Simulation summary

Compound  Symmetry  System  Functional  Energy of formation [eV/atom]  expt.
Sn9Bi6OSe2  Cm  -  DFT-r2SCAN  -0.1  -
Mg7CaSe8  F-43m  -  DFT-PBEsol  -1.3  -
Ni2U  Cmcm  -  SevenNet-0 (machine-learned potential)  -0.2  Ni2U (P63/mmc): formation enthalpy -113.7 kJ/mol (295 K, solution calorimetry in liquid aluminium)
Nd5As2O10Cl  C2/m  -  DFT-r2SCAN  -3.1  -
HfTi5Pt6  Cmmm  -  DFT-r2SCAN  -1.0  -
Y2CoRu3P4  C222  -  PET-OMat-S (machine-learned potential)  -1.0  -
Tl3Al2GaSe4Te2  Cm  -  PET-OMAD-S+D3(BJ) (machine-learned potential)  -0.3  -
HgMg5S3Se3  P3m1  -  DFT-r2SCAN  -1.3  -
AgScLa2  P4mm  -  DFT-r2SCAN  -0.1  -
Pt3NiRu4P4  P-43m  -  DFT-HSE06  -0.6  -
Y4CN  Imma  -  DFT-r2SCAN  -0.8  -
AlBaGeF  P4/nmm  -  DFT-r2SCAN  -1.9  -
CoFeNbMg  P4/nmm  1/1 superlattice  DFT-r2SCAN  0.1  -
AlIrMo3Ti3  R3  -  PET-MAD-S 1.6 (machine-learned potential)  -0.4  -
NiVTi2  P4/mmm  -  DFT-PBEsol  -0.2  -
MoIn3S2  P-6m2  -  r²SCAN+rVV10  -0.5  -